DFT results

Task: estimate the MACE-MPA-0 (machine-learned potential) result for the indium gallium antimonide In5Ga2Sb7 [R3m, no. 160] (remark: without LO-TO splitting).
Answer: highest zone-center phonon 191 cm⁻¹

Task: estimate the DFT-HSE06 result for the Fe-Ir-Cu compound Fe2IrCu [P4/mmm, no. 123].
Answer: calculated band gap 0.00 eV

Task: estimate the DFT-PBEsol result for the (001) surface of SrHN [Cmcm] (13.6 Å film).
Answer: surface energy 0.34 J/m²

Q: What does r²SCAN+rVV10 give for Ag2(SH)Cl [P4mm, no. 99]?
A: The energy above hull is 37 meV/atom, the cohesive energy is 2.93 eV/atom and the density is 5.21 g/cm³.

Q: What does r²SCAN+rVV10 give for glassy 67ZrO2-25HfO2-8SiO2 (mol%) (remark: a learned potential made the glass; this method failed its lab check; its conductivities tend to be low)?
A: The Allen-Feldman thermal conductivity at 300 K is 0.947 W/(m K) and the thermal diffusivity at 300 K is 0.374 mm²/s.

Task: estimate the DFT-r2SCAN result for the radium neptunium nitride Ra4NpN5 [I4, no. 79].
Answer: electron effective mass 4.90 electron masses

Q: What does DFT-r2SCAN give for Mn3TiS6 [R3]?
A: The field gradient Vzz (Ti) is 0.81 ×10²¹ V/m², the field gradient's asymmetry (Ti) is 0.00, the quadrupole coupling size (Ti) is 4.82 MHz and the highest NQR line (Ti) is 1.03 MHz.

Task: estimate the r²SCAN+rVV10 result for KLiSi2O5 (101) [P21, no. 4].
Answer: surface semilocal ionisation energy 8.06 eV and surface semilocal electron affinity 2.50 eV

Q: What does DFT-r2SCAN give for the Nb-Rh-Ga-Bi compound Nb2Rh2GaBi [I-42d, no. 122]?
A: The electrons per atom (filled shells, Ga 4p) is 2.3, the band centre from the valence band top (filled shells, Ga 4p) is -2.09 eV, the electrons per atom (filled shells, Bi 6s) is 1.6, the band centre from the valence band top (filled shells, Bi 6s) is -11.76 eV, the electrons per atom (filled shells, Bi 6p) is 3.4 and the band centre from the valence band top (filled shells, Bi 6p) is -3.47 eV.

Task: estimate the DFT-HSE06 result for Tl2BiSbTe4 [P2/m, no. 10].
Answer: calculated least direct gap 0.46 eV

Task: estimate the r²SCAN+rVV10 shifted to the HSE06 gap result for Tl4SmDy3S8 [R-3m].
Answer: refractive index at long wavelengths 2.59, electronic permittivity 6.68, refractive index at 589 nm 2.76, birefringence at long wavelengths 0.070, birefringence at 589 nm 0.088 and onset of direct absorption at 1 per μm 3.19 eV

Task: estimate the DFT-r2SCAN result for the Pr-Co-Al compound Pr2Co2Al [Immm, no. 71].
Answer: elastic constant (C44) 22.4 GPa, elastic constant (C55) 13.1 GPa and elastic constant (C66) 31.0 GPa

Task: estimate the DFT-r2SCAN result for beta-BiTaO4 (at T = 300 K).
Answer: lattice thermal conductivity (a) 2.0 W/(m K), lattice thermal conductivity (b) 1.8 W/(m K) and lattice thermal conductivity (c) 2.4 W/(m K)

Task: estimate the r²SCAN+rVV10 with HSE06 band edges result for iridium(001) bonded to rock salt-type strontium oxide (001).
Answer: electron barrier 2.60 eV

Task: estimate the DFT-r2SCAN result for the rubidium tungsten oxide Rb6W2O9 [I4/m, no. 87].
Answer: density 4.56 g/cm³, energy above competing phases 56 meV/atom and cohesive energy 4.85 eV/atom

Q: What does DFT-r2SCAN give for EuAlF5 [Immm]?
A: The electron density of states mass is 0.35 m_e, the effective density of conduction states at 300 K is 5.2e+18 per cm³, the distance to the next conduction band of its spin is 1.11 eV, the distance to the conduction bottom of the other spin is 0.31 eV and the distance to the next valence band of its spin is 0.00 eV.

Q: What does DFT-r2SCAN give for the calcium nitride CaN [C2/m, no. 12] (at T = 600 K)?
A: The median free path (heat carriers) is 7.8 nm and the median speed (heat carriers) is 3.6 km/s.

Q: What does DFT-r2SCAN give for the calcium cobalt hydride CaCo2H6 [Pmma, no. 51]?
A: The formation energy is -0.24 eV per atom.

Q: What does HSE06+D3(BJ) give for C10H8I2N2Pt [C2/c, no. 15] (remark: doubtful)?
A: The electron effective mass is 2.68 electron masses.

Task: estimate the DFT-r2SCAN result for the scandium manganese gallium carbide Sc2Mn2Ga2C [C2/m, no. 12].
Answer: bulk modulus 92 GPa

Q: What does DFT-PBEsol give for BaMg6Li2Au2 [Amm2]?
A: The density of states within about 0.4 eV of the Fermi level is 0.553 states/eV per atom.

Q: What does r²SCAN + spin-orbit coupling give for electrons in tantalum tungsten oxide Ta12WO33 [C2, no. 5]?
A: The Seebeck coefficient at 600 K (doping 1e+18 per cm³) is -568 μV/K, the Seebeck coefficient at 600 K (doping 1e+19 per cm³) is -371 μV/K, the Seebeck coefficient at 600 K (doping 1e+20 per cm³) is -181 μV/K and the Seebeck coefficient at 600 K (doping 1e+21 per cm³) is -50 μV/K.

Q: What does DFT-r2SCAN give for the (110) face of Co-Sn compound CoSn2 [I4/mcm, no. 140] (terminated by half a plane of Sn over Sn)?
A: The outer atoms move out from slab middle (Sn) is -0.10 Å.

Task: estimate the DFT-r2SCAN result for the (100) face of Co-Pt compound Co2Pt [C2/m, no. 12] (terminated by CoPt over 2 Co).
Answer: work function 4.71 eV

In the lab, BP (F-43m) shows a smallest direct gap of 4.25 eV (film, photo- and electroreflectance).
Q: What does DFT-HSE06 give for zinc-blende BP [F-43m, no. 216] (biaxial ε∥ = -3%, (110) plane)?
A: The calculated smallest direct gap is 4.034 eV.

Q: What does r²SCAN+rVV10 give for Ba2SrIn2Sb4 [C2/m]?
A: The states at Fermi level with spin-orbit coupling is 0.10 per eV per atom.

Task: estimate the r²SCAN+rVV10 result for glassy C76H24 (2.646 g/cc) (remark: a learned potential made the glass; the glass is under strong stress; this method failed its lab check; its conductivities tend to be low).
Answer: Allen-Feldman thermal conductivity (600 K) 2.86 W/(m K)

Q: What does DFT-r2SCAN give for the Ti-Co-Cu compound Ti3Co3Cu4 [P3m1, no. 156]?
A: The calculated band gap is 0.00 eV.

Q: What does DFT-HSE06 give for CaNiCo2O6 [P63/m]?
A: The lattice thermal conductivity along a at 300 K by the Boltzmann equation in HSE06 is 56.72 W/(m K), the lattice thermal conductivity along b at 300 K by the Boltzmann equation in HSE06 is 56.72 W/(m K), the lattice thermal conductivity along c at 300 K by the Boltzmann equation in HSE06 is 10.24 W/(m K), the free path beyond which half of the heat is carried at 300 K by the Boltzmann equation in HSE06 is 57.1 nm, the mean lattice thermal conductivity with one isotope of each element at 300 K by the Boltzmann equation in HSE06 is 42.33 W/(m K) and the share of the heat-carrying phonons' scattering that is by four-phonon collisions at 300 K by the Boltzmann equation in HSE06 is 5.0 %.

Task: estimate the DFT-r2SCAN result for the Ta-Ni-Ir compound Ta2Ni3Ir3 [Pmmm, no. 47].
Answer: absorption of a small sphere in water (400 to 700 nm) 7.4 μm²/μm³ and absorption of a small sphere in water (700 to 1350 nm) 2.9 μm²/μm³

Q: What does DFT-r2SCAN give for Ag2CrTi2S6 [C2/m]?
A: The electron density of states mass is 2.7 m_e, the effective density of conduction states at 300 K is 1.1e+20 per cm³, the distance to the next conduction band of its spin is 0.17 eV, the hole mass is 2.2 m_e, the hole density of states mass is 7.2 m_e and the effective density of valence states at 300 K is 4.8e+20 per cm³.

Task: estimate the r²SCAN+rVV10 result for Pn-3m SiC2N4(100) on P-31m CdAs2O6(10-12).
Answer: shortest distance across 1.59 Å